Simulation summary

tetragonal K2VO(P2O7) (P4bm)
functional: r2SCAN+U
Pugh's ductility index (B/G): 1.67
longitudinal speed of sound: 5.93 km s⁻¹
shear sound velocity: 3.42 km s⁻¹
mean sound speed: 3.79 km s⁻¹
Debye temp.: 466 K
minimum lattice thermal conductivity κ_min: 1.2 W/m-K

monoclinic C13H15CuN3O5 (Pc)
functional: r2SCAN+rVV10
shear elastic modulus: 7.1 GPa
tensile modulus: 18.6 GPa
ν: 0.31
crystal density: 1.70 g cm⁻³
B: 13.4 GPa
universal elastic anisotropy index: 2.7

NiSi2 (I4/mcm)
functional: WC
average DOS within approximately ±0.2 eV of the Fermi level: 0.309 states/eV per atom

(110)-oriented chalcopyrite AgGaTe2 surface, Te-terminated, with AgGa beneath, from the bulk band edges
functional: HSE06
surface ionization potential: 5.4 eV

(110)-oriented tetragonal HfZrAg surface (I4mm), 9.0 Å slab
functional: HSE06
remark: doubtful: it includes the strain energy of another functional's geometry
surface energy γ: 2.0 J/m2

rhombohedral Li2TlMnBr6 (R-3)
functional: r2SCAN+U+rVV10 shifted to the HSE06 gap
long-wavelength index of refraction: 2.12
electronic dielectric constant: 4.51
real refractive index (589 nm): 1.70
long-wavelength refractive-index anisotropy: 0.100
Δn(589 nm): 0.525
direct optical absorption onset E_onset at 1 μm⁻¹: 1.56 eV

monoclinic BaCu6Te6Se (P2)
functional: r2SCAN
plasma frequency: 0.40 eV
rms band velocity at the Fermi level: 2.70 ×10⁵ m/s
ρλ: 899 ×10⁻¹⁶ Ω m²
ω_p,min: 0.28 eV
largest principal plasma frequency: 0.48 eV
ρλ along the most favorable axis: 633 ×10⁻¹⁶ Ω m²

monoclinic K8Pb3SnCl16 (C2/m)
functional: DD-r2SCANH with spin-orbit coupling
calculated energy gap: 4.8 eV

wurtzite MgTe (P63mc), Te vacancy, in the growth that favours it most
functional: r2SCAN+rVV10 with HSE06 band edges
remark: further charges may be stable
charge-state +2 formation energy (E_F at the VB maximum): -1.39 eV
charge-state +1 formation energy (E_F at the VB maximum): 0.39 eV
charge-state 0 formation energy (E_F at the VB maximum): 1.98 eV
charge-state -1 formation energy (E_F at the VB maximum): 4.81 eV
charge-state -2 formation energy (E_F at the VB maximum): 8.23 eV
charge-state -3 formation energy (E_F at the VB maximum): 12.30 eV

hexagonal YCo3Zn2 (P6/mmm)
functional: r2SCAN
electronic density of states at the Fermi level N(E_F): 0.34 per eV per atom

tetragonal MgFeP (P4/nmm)
functional: r2SCAN
3d orbital population per Fe atom (occupied states): 6.8
centre of gravity of the occupied Fe 3d states with respect to the Fermi energy: -3.06 eV
3p orbital population per P atom (occupied states): 4.6
centre of gravity of the occupied P 3p states with respect to the Fermi energy: -4.33 eV

tetragonal Sc5GaSb2 (I4/mcm)
functional: r2SCAN
ρλ product along the least favorable axis: 52.8 ×10⁻¹⁶ Ω m²
charge-current spin polarization P_j: 3 %

monoclinic Ti4W2C3P3 (C2/c)
functional: r2SCAN
heat of formation: -0.9 eV per atom

orthorhombic Ir2HfSi (Cmcm)
functional: r2SCAN
shortest Ir–Si distance: 2.43 angstrom
shortest Hf–Si distance: 2.72 angstrom

monoclinic Na2Cu4S3 (C2/m), sodium on the copper site, Wyckoff position 4i (0.47, 0, 0.87), at the chemical potential limit that most favours the defect
functional: r2SCAN with HSE06 band edges
formation energy (E_F = E_g/2): 1.08 eV

cubic CaSc2O4 (Fd-3m)
functional: PBEsol
bulk modulus: 144 GPa

hexagonal FeMoN2 (P63/mmc)
functional: r2SCAN
nitrogen electric field gradient (V_zz): -0.73 ×10²¹ V/m²
η_Q(N): 0.00
N NQCC (absolute value): 0.360 MHz
highest ν_NQR(N): 0.270 MHz

CuMg14AlO16 (Pmmm), (001) surface
functional: r2SCAN
remark: may be polar
surface energy γ: 1.1 J/m2

chalcopyrite MgSiP2
functional: r2SCAN
heat of formation: -0.5 eV per atom

monoclinic CaGd2Te4 (P2/m)
functional: r2SCAN+rVV10
distance to the convex hull: 20 meV atom⁻¹
E_coh: 4.68 eV per atom
crystal density: 5.91 g cm⁻³
ΔE_f with SOC: -1.700 eV per atom

δ-GaSe (P63mc)
functional: HSE06
calculated energy gap: 1.9 eV
lab value: GaSe (P63mc): band gap = 2.3 eV (film, 3 layers, 77 K, scanning tunnelling spectroscopy)

rhombohedral HgZnS2 (R3m)
functional: r2SCAN
elastic stiffness constant C11: 95.0 GPa
elastic stiffness constant C12: 47.0 GPa
elastic stiffness constant C13: 47.9 GPa
elastic stiffness constant C33: 123 GPa
elastic stiffness constant C44: 19.8 GPa
elastic stiffness constant C14: -8.8 GPa

tetragonal Sc3IrZn2 (P4/mmm)
functional: PBEsol
heat of formation: -0.6 eV per atom

TaCuGe2 (P4/nmm)
functional: r2SCAN
shortest Cu–Ge distance: 2.47 angstrom
shortest Ge–Ge distance: 2.60 angstrom
shortest Ta–Ge distance: 2.71 angstrom

orthorhombic SrRuO3 (Cmcm), 99Ru Mössbauer spectrum
functional: r2SCAN
ruthenium isomer shift referenced to metallic ruthenium: -0.24 mm/s
signed quadrupole coupling constant (QCC) of Ru: 0.97 mm/s
ruthenium electric field gradient (V_zz): 12.5 ×10²¹ V/m²
η_Q(Ru): 0.10

orthorhombic Tb6CoTe2 (Pmc21)
functional: r2SCAN+rVV10
5p orbital population per Te atom (occupied states): 4.3
centre of gravity of the occupied Te 5p states with respect to the Fermi energy: -4.36 eV

(100)-oriented tetragonal Mg2SnSiP4 surface (I-4), 14.5 Å slab
functional: PBEsol
surface electron affinity (EA): 3.9 eV

Ba2PdAuP2 (P-6m2), at 6 GPa
functional: PBEsol
remark: doubtful: the average over energy may be far from the value at the Fermi level itself, and can even change the other way
average DOS within approximately ±0.2 eV of the Fermi level: 0.233 states/eV per atom

tetragonal BaIn7 (P4/mmm)
functional: r2SCAN
hyperbolic spectral bandwidth Δ(ħω): 0.00 eV
avg. Im ε_inter for λ from 800 to 2500 nm: 36

tetragonal Ca2Ni3CuP4 (P-4m2)
functional: r2SCAN
plasma frequency: 4.02 eV
rms band velocity at the Fermi level: 5.40 ×10⁵ m/s
ρλ: 17.2 ×10⁻¹⁶ Ω m²
ω_p,min: 2.93 eV
largest principal plasma frequency: 4.46 eV
ρλ along the most favorable axis: 13.8 ×10⁻¹⁶ Ω m²

(001)-oriented tetragonal Pd2Au2Al surface (I4/mmm), 9.0 Å slab
functional: HSE06
workfunction: 4.8 eV

triclinic Yb2Pt(BO3)2 (P-1)
functional: r2SCAN
total DOS at the Fermi energy calculated with SOC: 0.73 per eV per atom